| Crystal | Symmetry | System | Method | Remark | Result | experimental value |
|---|---|---|---|---|---|---|
| GaAsSiTe | P3m1, #156 | - | rev-vdW-DF2 | - | lowest optical phonon frequency at Γ (imaginary shown as negative) 56.28 cm-1 | - |
| La<sub>2</sub>InTe | R-3m, #166 | - | LAK | doubtful: it includes the strain energy of another functional's geometry | formation enthalpy -1.11 eV atom⁻¹ | - |
| Sr3Ru2O7 | I4/mmm | - | r²SCAN | - | density of states at the Fermi level 0.18 per eV per atom | - |
| chalcopyrite AgAlTe<sub>2</sub> | - | - | PET-MAD-S 1.6+D3(BJ) (machine-learned potential) | - | cell volume per atom 30.1 Å³ per atom | volume 29.31 Å³/atom (diffraction) |
| FrLiSnF<sub>6</sub> | P312, #149 | - | r²SCAN shifted to the HSE06 gap+SOC | - | lowest photon energy with direct absorption coefficient α<sub>dir</sub> ≥ 1 μm⁻¹ 7.24 eV; theoretical absorption onset relative to the band gap 0.14 eV; lowest photon energy with direct absorption coefficient α<sub>dir</sub> ≥ 10 μm⁻¹ 8.16 eV; direct contribution to the absorption coefficient at 589 nm 0.00 per μm; η<sub>max</sub> of an ideal 0.5 μm thick solar cell (direct transitions only) 0.0 % | - |
| InAl7N5As3 | Pm | - | GGA-PBEsol | - | bulk modulus 111 GPa | - |
| CuMnSbS<sub>4</sub> | Imma, #74 | - | r²SCAN | - | rms displacement of Cu along the a axis at 298 K 0.125 Å; Cu rms displacement from equilibrium along b, ⟨u_b²⟩^(1/2), at 298 K 0.107 Å; 298 K rms displacement ⟨u_c²⟩^(1/2) of copper atoms 0.114 Å; rms displacement of Mn along the a axis at 298 K 0.094 Å; Mn rms displacement from equilibrium along b, ⟨u_b²⟩^(1/2), at 298 K 0.096 Å; 298 K rms displacement ⟨u_c²⟩^(1/2) of manganese atoms 0.105 Å | - |
| sarcopside-type Co<sub>3</sub>(PO<sub>4</sub>)<sub>2</sub> | - | - | r²SCAN+U | - | G 48.4 GPa; tensile modulus 126 GPa; lateral contraction ratio ν 0.30; volumetric mass density 4.18 g/cm3; bulk modulus of elasticity 99.8 GPa; A<sub>U</sub> 0.55 | density 3.8 g/cm³ (monoclinic), bulk modulus 75 GPa (farringtonite-type monoclinic, 300 K, high-pressure powder XRD) |
| V<sub>2</sub>RhGe | P2<sub>1</sub>/m, #11 | - | r²SCAN | - | V–Ge nearest-neighbor distance 2.57 Å; Rh–Ge nearest-neighbor distance 2.58 Å; closest V–V contact distance 2.58 Å | - |
| CsO<sub>3</sub> | P2<sub>1</sub>/c, #14 | - | r²SCAN and HSE06 | - | static dielectric constant κ 6.1 | - |
| Ag3AsO4 | R3c | - | HSE06+SOC | - | intrinsic S at T = 900 K (DOS scattering model) -760 μV K⁻¹ | - |
| KCu<sub>3</sub>Te<sub>2</sub> | C2/m, #12 | - | HSE06+SOC | - | intrinsic S at T = 900 K (DOS scattering model) -540 μV K⁻¹ | - |
| TiPt<sub>14</sub>Cu | P4/mmm, #123 | - | r²SCAN | - | abs. cross section per particle volume (small sphere in water, 400–700 nm) 11 μm²/μm³; abs. cross section per particle volume (small sphere in water, 700–1350 nm) 2.4 μm²/μm³ | - |
| CaNi4Si4 | I4/m | - | r²SCAN | - | Ca-site V<sub>zz</sub> 3.54 ×10²¹ V/m²; η<sub>Q</sub>(Ca) 0.00; size of the Ca NMR quadrupolar coupling C<sub>Q</sub> 3.49 MHz; highest zero-field quadrupole resonance frequency of the Ca nuclei 0.748 MHz; Ni-site V<sub>zz</sub> 1.32 ×10²¹ V/m²; η<sub>Q</sub>(Ni) 0.56 | - |
| InGaAs<sub>2</sub> | I-42m, #121 | substitutional lead on the gallium site (site 2 of 2), with 25% lead | r²SCAN | - | cell parameter a 6.017 Å; c-axis lattice parameter 23.82 Å; doped-site bond distance d<sub>avg</sub>, averaged over the 4 nearest neighbours 2.787 Å; change in cell volume per atom 5.670 % | - |
| CaF<sub>2</sub> | P-62m, #189 | - | r²SCAN | - | effective mass of conduction electrons within the a–b plane 0.96 m_0; electron mass parallel to the c-axis 0.61 m_0 | - |
| Zr<sub>6</sub>PdAl<sub>2</sub> | P-62m, #189 | - | r²SCAN | - | cell volume per atom 20.9 Å³ per atom | - |
| KLiSe | P4/nmm | - | r²SCAN | - | K-site V<sub>zz</sub> 0.51 ×10²¹ V/m²; η<sub>Q</sub>(K) 0.00; size of the K NMR quadrupolar coupling C<sub>Q</sub> 0.747 MHz; highest zero-field quadrupole resonance frequency of the K nuclei 0.373 MHz; Li-site V<sub>zz</sub> 0.06 ×10²¹ V/m²; η<sub>Q</sub>(Li) 0.00 | - |
| paulmooreite (Pb<sub>2</sub>As<sub>2</sub>O<sub>5</sub>) | - | - | r²SCAN | - | √⟨u²⟩ per Cartesian component for Pb at 298 K 0.114 Å; √⟨u²⟩ per Cartesian component for As at 298 K 0.105 Å; √⟨u²⟩ per Cartesian component for O at 298 K 0.130 Å | - |
| W<sub>2</sub>CuNi | Pmm2, #25 | - | r²SCAN | doubtful: differences from other cells or methods may come from unequal k-meshes, smearings or other settings | lowest optical phonon frequency at Γ (imaginary shown as negative) -39.35 cm-1 | - |
| orthorhombic Ga<sub>2</sub>Se<sub>3</sub> | - | - | r²SCAN+rVV10 | - | Ga 4s orbital occupancy per atom 1.0; occupied Ga 4s band center relative to the valence band maximum -7.82 eV; Ga 4p orbital occupancy per atom 1.7; Se 4p orbital occupancy per atom 4.4; occupied Se 4p band center relative to the valence band maximum -3.21 eV | - |
| Gd2Ni8AlGe | Immm | - | HSE | doubtful: it includes the strain energy of another functional's geometry | formation enthalpy -0.45 eV atom⁻¹ | - |
| Sr3Sc2O6 | I4/mmm | - | GW (G0W0@r²SCAN) | - | theoretical energy gap 4.67 eV | - |
| Sr3Ga2Sn2 | Immm | - | r²SCAN | - | Fermi-level density of states g(E<sub>F</sub>) in the presence of SOC 0.27 per eV per atom | - |
| SrGeTeO<sub>6</sub>(11-20) slab | P312, #149 | 2 O termination above O, from the bulk band edges | r²SCAN | - | VBM depth below vacuum 8.03 eV | - |
| YScO<sub>2</sub>Se | P2<sub>1</sub>/m, #11 | substitutional zirconium on the scandium site | r²SCAN with HSE06 band edges | further charges may be stable | E(+1/0) - E<sub>VBM</sub> 2.84 eV; E<sub>CBM</sub> - E(+1/0) 0.41 eV | - |
| r-BN | - | +1% biaxial strain parallel to (0001) | HSE06+BSE | - | binding energy of the lowest zero-momentum exciton 0.836 eV; energy of the lowest optically active exciton 5.085 eV; real part of the complex refractive index at 589 nm with excitonic effects 2.224 | unstrained BN (4-coordinated): refractive index 2.117 (at 589 nm); unstrained BN (hexagonal, P63/mmc): exciton binding energy 130 meV |
| C3H7NNiO7 | P212121 | - | r²SCAN+U+rVV10 | - | density of states effective mass for electrons 7.8 m_0; effective density of states in the conduction band at room temperature 5.5e+20 cm⁻³; energy of the next same-spin conduction band above the lowest conduction band 0.00 eV; m<sub>h</sub> 20 m_0; hole density-of-states effective mass 14 m_0; effective valence band density of states (300 K) 1.3e+21 cm⁻³ | - |
| C<sub>10</sub>H<sub>14</sub>O<sub>4</sub> | C2, #5 | - | r²SCAN+SOC | - | VB spin splitting 0.00 meV; conduction-band spin splitting 0.00 meV | - |
| CdMnCrS<sub>4</sub> | Imma, #74 | - | HSE | - | theoretical single-spin-channel band gap 2.13 eV | - |
| Sc<sub>2</sub>Co<sub>5</sub>GaB<sub>2</sub> | P4/mbm, #127 | - | r²SCAN | - | G 117 GPa; tensile modulus 290 GPa | - |
| Sn<sub>2</sub>OF<sub>2</sub> | C2/m, #12 | - | r²SCAN+rVV10 | - | bulk modulus 26 GPa | - |